r²SCAN+rVV10 gives Zn3TeSe2 (Cc, No. 9) a Zn RMS displacement per axis at 298 K of 0.116 Å, a Te RMS displacement per axis at 298 K of 0.100 Å and a Se RMS displacement per axis at 298 K of 0.099 Å.
r²SCAN+rVV10 with HSE06 band edges predicts that a holmium-for-silver substitution in cubic Ag3NbS4 (P-43m) has a ZPL position for electron capture by a center of charge +1 of 1.47 eV, a relaxation energy for electron capture in charge state +1 of 0.09 eV, an emission peak energy for radiative electron capture in charge state +1 of 1.38 eV and a PL band width W(300 K) for electron capture by the +1 state of 0.16 eV.
r²SCAN+rVV10 with HSE06 band edges predicts that a HfN(100) contact to monolayer GaTe (remark: this method failed a lab check: a barrier's change between two contacts, against spectra) has an n-type barrier height of 0.387 eV and a p-type barrier height of 1.736 eV.
r²SCAN+rVV10 predicts that amorphous 65.6SiO2-19.4TiO2-7.5P2O5-7.5ZrO2 (mol%) (remark: a learned potential made the glass; this method failed its lab check; its conductivities tend to be low) has an Allen–Feldman κ at 100 K of 0.429 W/mK, an Allen–Feldman κ at 150 K of 0.576 W/mK, an Allen–Feldman κ at 200 K of 0.676 W/mK, an Allen–Feldman κ at 250 K of 0.748 W/mK, an Allen–Feldman κ at 400 K of 0.877 W/mK and an Allen–Feldman κ at 500 K of 0.926 W/mK.
r²SCAN+U gives CuMn2(PO4)2 (P-1, No. 2) a second-order elastic constant C11 of 152 GPa, a second-order elastic constant C12 of 69.6 GPa, a second-order elastic constant C13 of 66.3 GPa, a second-order elastic constant C22 of 125 GPa, a second-order elastic constant C23 of 67.5 GPa and a second-order elastic constant C33 of 155 GPa.
r²SCAN + spin-orbit coupling predicts that CB electrons in K2ZnCr4O14·2H2O (P-1, No. 2) (remark: The electrons are so heavy that they may hop rather than move in bands, which the calculation assumes) has a highest power factor normalised by the relaxation time at 300 K of 3.5 ×10¹⁰ W/(m K² s), a highest power factor normalised by the relaxation time at 600 K of 3.3 ×10¹⁰ W/(m K² s) and a highest power factor normalised by the relaxation time at 900 K of 3.0 ×10¹⁰ W/(m K² s).
r2SCAN predicts that delafossite LuAgO2 (at 300 K) has a median phonon mean free path for heat conduction of 45 nm, a median speed of heat-carrying phonons of 2.5 km s⁻¹ and a median lifetime of heat-carrying phonons of 16 ps.
GFN1-xTB (tight binding) gives a 2D sheet of WMoS3Se (-1% uniaxial strain in its plane, at right angles to a shortest lattice vector) a lowest optical-branch frequency at the BZ center (negative for an imaginary mode) of 105.0 cm-1.
r2SCAN predicts that RbC6O2Br4 (P212121, No. 19) has a second-order elastic constant C44 of 5.4 GPa, a second-order elastic constant C55 of 3.3 GPa and a second-order elastic constant C66 of 4.0 GPa.
r2SCAN predicts that CaMgAg4Zn2 (R-3m) has a reflectivity (450 nm) of 49 %, a reflectivity (550 nm) of 86 %, a reflectivity (633 nm) of 89 % and a reflectivity (650 nm) of 89 %.
When Bi2CuO4 (P4/ncc) is measured, the density is 8.5 g/cm³ (kusachiite). r²SCAN+rVV10 predicts that Bi2CuO4 (P4/ncc) has a ρ of 8.78 g/cm³, an E_hull (compound itself excluded from the hull) of -25 meV atom⁻¹ and an E_coh of 4.16 eV/atom.
r2SCAN predicts that Cu2GeF6 (P42/mnm) has a Cu 3d partial density of states at the Fermi level per eV per Cu atom of 0.29, a Ge 4s partial density of states at the Fermi level per eV per Ge atom of 0.001, a Ge 4p partial density of states at the Fermi level per eV per Ge atom of 0.001 and a F 2p partial density of states at the Fermi level per eV per F atom of 0.006.
r2SCAN gives Rb2UO2Cl4·2H2O (P-1, No. 2) an energy above the convex hull of 0.0 meV atom⁻¹, an E_coh of 4.12 eV/atom, a ρ of 3.44 g/cm³ and a SOC-corrected formation energy of -1.935 eV/atom.
r2SCAN gives amorphous Ge7S85Te8 (remark: a learned potential made the glass) a zero-frequency dielectric constant of 5.626.
r2SCAN gives Hf6NiAs2 (P-62m, No. 189) a bulk modulus K of 145 GPa.
Measurements on SiC (6H, P63mc) find a defect level above the valence band of 0.6 eV (for Be, acceptor, second of two levels, p-type, Hall effect). Measurements on SiC (phase not stated) find a defect level above the valence band of 0.6 eV (for Be, acceptor, simplified-model analysis, Hall measurements). r2SCAN predicts that a Be_Si center in 4H-SiC (P63mc, No. 186) has a (0/-) thermodynamic transition level above the valence band edge of 0.15 eV and a (-/2-) thermodynamic transition level above the valence band edge of 0.82 eV.
r2SCAN gives double perovskite K2NaGaF6 a B/G ratio of 1.69, a v_l of 5.25 km s⁻¹, a shear sound velocity of 3.02 km s⁻¹, a mean acoustic wave velocity of 3.35 km s⁻¹, a T_Debye of 416 K and a κ_L,min of 1.1 W/mK.
r2SCAN predicts that SrRuO3 (P21/m, No. 11) has a mean Sr Bader volume of 15.6 Å³, a mean Ru Bader volume of 11.2 Å³ and a mean O Bader volume of 12.8 Å³.
r2SCAN gives La2Ir3ZnAs4 (P-4m2, No. 115) a N(E_F) of 0.38 per eV per atom.
r2SCAN predicts that Ba3Ge6O9N4 (P3, No. 143) (at 600 K) has a percentage ratio of third-order to harmonic forces under classical thermal sampling of 21, a percent 4-phonon contribution to τ⁻¹ of heat-carrying phonons of 21 and a wave-like tunneling share of κ_L in percent of 48.
r²SCAN + spin-orbit coupling gives electrons in AgPN2 (I-42d) a S (300 K, doping 1e+18 cm⁻³) of -398 uV/K, a S (300 K, doping 1e+19 cm⁻³) of -208 uV/K and a S (300 K, doping 1e+20 cm⁻³) of -67 uV/K.
rVV10 predicts that AuAsS (Cm, No. 8) has a lowest optical-branch frequency at the BZ center (negative for an imaginary mode) of 64.39 cm-1.
In the lab, Cu2SiS3 (Cc) shows a band gap of 2.56 eV (powder). TASK gives Cu2SiS3 (P21/c, No. 14) a theoretical E_g of 2.07 eV.
BEEF-vdW gives CaSn2Te3 (P-3m1, No. 164) (-1% biaxial strain in the (0001) plane) an electron effective mass m* of 0.18 m_e.
PBEsol predicts that Hf4N2O5 (I4cm, No. 108) (remark: without LO-TO splitting) has an ω_max(Γ) of 773 cm-1.
r2SCAN predicts that Ca2Cu3ZnSi4 (P-4m2, No. 115) has a second-order elastic constant C11 of 157 GPa, a second-order elastic constant C12 of 37.6 GPa, a second-order elastic constant C13 of 77.9 GPa, a second-order elastic constant C33 of 151 GPa, a second-order elastic constant C44 of 54.7 GPa and a second-order elastic constant C66 of 51.9 GPa.
r2SCAN predicts that NbRuGa (P-62m, No. 189) has a reflection dip wavelength λ_dip of 390 nm and a reflectivity at the dip of 54 %.
HSE06 + spin-orbit coupling predicts that holes in K3YV2O8 (P-3m1) has a S (300 K, doping 1e+18 cm⁻³) of 761 uV/K, a S (300 K, doping 1e+19 cm⁻³) of 562 uV/K, a S (300 K, doping 1e+20 cm⁻³) of 365 uV/K and a S (300 K, doping 1e+21 cm⁻³) of 171 uV/K.
r2SCAN predicts that Zr2TiPd (P4/mmm, No. 123) has a Drude plasma frequency of 2.98 eV, a root-mean-square Fermi velocity of 2.87 ×10⁵ m/s, a ρ_0 × λ of 17.6 ×10⁻¹⁶ Ω m², a minimum plasma energy ħω_p of 2.91 eV, a maximum plasma energy ħω_p of 3.01 eV and a ρλ along the most favorable axis of 16.8 ×10⁻¹⁶ Ω m².
HSE06 gives Rb2NaCeF8 (I-4m2) a max abs(m) in F atomic spheres of 0.14 Bohr magnetons.
r2SCAN gives HfPd7 (I4/mmm) a Bader partial charge averaged over Hf sites of 1.88 e and a Bader partial charge averaged over Pd sites of -0.27 e.
r²SCAN+rVV10 gives SrAl2As2 (R-3m, No. 166) a Sr RMS displacement per axis at 0 K of 0.043 Å, an Al RMS displacement per axis at 0 K of 0.054 Å and an As RMS displacement per axis at 0 K of 0.041 Å.